Computed values

Crystal	Symmetry	System	Theory	Result	experiment
(010) CrB-type HfNi surface	-	spin-restricted	r2SCAN meta-GGA	work function Φ 4.0 eV	-
ZrGa2Al	Fm-3m	at the lattice parameters of ZrCu2Al	AM05	D(E) averaged from about 0.2 eV below to about 0.2 eV above EF 0.852 states/eV per atom; ⟨vF⟩ 4.658 10⁵ m/s	-
ScInN2	P-4m2	-	GGA-PBEsol	harmonic average of the effective mass of holes over crystal directions 1.104 m_e; isotropic shear modulus μ (Hill approximation) 44.05 GPa; Young's modulus E in the Hill approximation 119.7 GPa; second-order elastic constant C11 232.6 GPa; second-order elastic constant C12 76.53 GPa	-
(11-20) 2H-CuGaO2 surface	P63/mmc	slab thickness = 4.5 Å	GGA-PBEsol	surface IP 4.8 eV	-
CeTh	P4/nmm	-	r2SCAN meta-GGA	B0 19 GPa	-
β-PbF2	-	-	GGA-PBEsol	cell volume per atom 17 Å3/atom	volume 17.38 Å³/atom (diffraction)
KCaF3	Pm-3m	-	HSE06 hybrid DFT	calculated direct gap Eg,dir 8.553 eV	KCaF3 (Pnma): band gap 10.86 eV
LaCo3PtBe4	I4mm	-	r2SCAN meta-GGA	heat of formation -0.3 eV atom⁻¹	-
Ba3GeS	Pnma	temperature: 300	Boltzmann equation in PET-MAD, on a structure that the potential relaxed and DFT didn't	Tr(κL)/3 at room temperature (BTE, ML interatomic potential) 0.59 W/m-K; κL along the highest-κL direction (BTE, MLIP, 300 K) 0.63 W/m-K; κL along the lowest-κ direction at room temperature (MLIP, BTE) 0.53 W/m-K; lattice thermal conductivity anisotropy ratio κ_max/κ_min at room temperature (BTE, machine-learned potential) 1.18; average isotopically pure lattice thermal conductivity at room temperature (BTE, machine-learning potential) 0.59 W/m-K; avg. phonon linewidth/frequency (300 K, BTE, ML potential) 3.7 %	-
Y2GeI2	P-3m1	-	r²SCAN+rVV10	cell volume per atom 33 Å3/atom	-
Rb3Mn4F12	P4/mmm	-	r²SCAN+U	net magnetization 1.0 μB/atom	-
Nb2ZrCN2	P3m1	-	r²SCAN+SOC	D(E) averaged from about 0.2 eV below to about 0.2 eV above EF 0.426 states/eV per atom	-
Li2CrO3	C2/c	-	r²SCAN+U	largest atom-resolved magnetic moment 1.57 μ_B; magnetization 0.00 T; energy change from FM to the most stable non-FM ordering -2 meV per magnetic atom	-
CrCl3	P63/mcm	-	r²SCAN+rVV10	largest atom-resolved magnetic moment 2.63 μ_B; magnetization 0.00 T; energy change from FM to the most stable non-FM ordering -73 meV per magnetic atom	CrCl3 (phase not stated): saturation magnetisation 0.388 T (1.5 K); CrCl3 (vacancy-ordered CdCl2 type): ordered moment 3 μB (for Cr)
GeBr4	I-43m	-	r²SCAN+rVV10	cell volume per atom 39 Å3/atom	GeBr4 (P21/c): volume 34.68 Å³/atom (93 K, diffraction)
ScSn3Cl9	R-3	-	r²SCAN, of the electrons alone, at long wavelengths	birefringence magnitude 0.092; refractive index 2.023	-
Mo2S3Se	Cm	sheet, 2 layers	PBE+D3(BJ)	cleavage energy Ecl 0.6 J/m2	-
Be2NiN2	P-3m1	-	GGA-PBE	heat of formation -0.5 eV atom⁻¹	-
wurtzite AlN	P63mc	at 20 GPa	DFT-LDA	B0 286 GPa	AlN (wurtzite, P63mc) at ambient pressure: bulk modulus 210.1 GPa (Brillouin scattering)
LiGaSe2	I-42d	-	DFT-LDA	harmonic average of the effective mass of holes over crystal directions 0.414 m_e; isotropic shear modulus μ (Hill approximation) 17.66 GPa; Young's modulus E in the Hill approximation 46.59 GPa; second-order elastic constant C11 58.25 GPa; second-order elastic constant C12 29.69 GPa	-
Ca3NSb	Pm-3m	-	GGA-PBE	heat of formation -1.1 eV atom⁻¹	-
Cs2Li2TiO4	P-1	-	HSE06 hybrid DFT	cell volume per atom 17 Å3/atom	-
Ca2AlTaO6	R-3	-	DD-r²SCANH with spin-orbit coupling	Eg^dir − Eg (DD-r2SCANH) 0.11 eV	-
Sr3Mg3Sb4	I-43d	-	r2SCAN meta-GGA	D_calc 4.48 g/cm³; decomposition energy (negative if stable) 272 meV/atom; cohesive energy 2.83 eV atom⁻¹	-